Calculated properties

Task: estimate the the learned potential PET-MAD, at its own relaxed structure and not DFT's result for Zr3N4 (Pmmm).
Answer: MLIP-relaxed volume 13.39 Å^3/atom, MLIP formation energy (MLIP-relaxed structures) -1.686 eV/atom and machine-learned force field energy above the hull of competing phases at MLFF-optimised geometries 138 meV atom⁻¹
When Zr3N4 (I-43d) is measured, the volume is 10.94 Å³/atom (diffraction).